crystal & space group & system & theory & calculated band gap [eV] & experimental value \\
\hline
In4P3N & R3m, no. 160 & - & hybrid DFT (HSE06) & 0.00 & - \\
Ti2VSn & P4/mmm, no. 123 & on the lattice of Ti2TaSn & hybrid DFT (HSE06) & 0.00 & - \\
SrPbTeO6 & P312, no. 149 & on the lattice of SrSnTeO6 & GW (G0W0 from LDA) & 4.09 & - \\
LuInSe2 & R3m, no. 160 & +1% biaxial strain in the (0001) plane & WC & 0.53 & - \\
Ga7NP3As3 & R3m, no. 160 & - & HISS & 0.31 & - \\
Mg14FeVO16 & Pmmm & - & hybrid DFT (HSE06) & 3.21 & - \\
RbYO2 & P6_3/mmc, no. 194 & - & DFT (r2SCAN) & 4.38 & - \\
scheelite-type yttrium orthovanadate & I4_1/a, no. 88 & -3% biaxial strain in the (100) plane, other dimensions held & MVS & 3.20 & unstrained YVO4 (zircon, I41/amd): band gap = 3.8 eV (single crystal, optical absorption and reflectance) \\
Pt2Te3 & R-3m, no. 166 & - & optB86b-vdW & 0.00 & - \\
K3SnIrCl8 & Pmn2_1, no. 31 & - & hybrid DFT (HSE06) & 3.07 & - \\
C30H24Cl2N8O2 & P-1 & - & r2SCAN+rVV10 & 2.82 & - \\
MgZr2Co3 & P4/mmm, no. 123 & - & DFT (r2SCAN) & 0.00 & - \\